r²SCAN predicts that tetragonal SrCuAuGe2 (I-4m2) has an atomic volume of 20 Å³/atom. r²SCAN gives tetragonal SrPd4Si2 (P42/mnm) an atomic volume of 17 Å³/atom. HSE06 predicts that cubic MgTiCuZn (F-43m) (at a pressure of 15 GPa) has an atomic volume of 14 Å³/atom. PBEsol predicts that TaV2Ga (P4/mmm) has an atomic volume of 14 Å³/atom. r2SCAN+rVV10 gives monoclinic GdBrCl (Pm) an atomic volume of 29 Å³/atom. r²SCAN predicts that Ca3Ga4O9 (Cmm2) has an atomic volume of 13 Å³/atom. In experiments on it, the volume is 13.39 Å³/atom (diffraction). SevenNet-0 (machine-learned potential) gives tetragonal CsKVF2Br4 (I-4m2) an atomic volume of 32 Å³/atom. r²SCAN predicts that Ba2AuSb (P4/mmm) has an atomic volume of 35 Å³/atom. r²SCAN gives CuMgRhO4 (Imma) an atomic volume of 11 Å³/atom. r2SCAN+U gives SrCo2(PO4)2 (P-1) an atomic volume of 14 Å³/atom. r2SCAN+rVV10 predicts that rhombohedral Rb3CeSm3Se8 (R-3m) has an atomic volume of 33 Å³/atom. AM05 predicts that tetragonal MgCu2O4 (I41/a) has an atomic volume of 10 Å³/atom.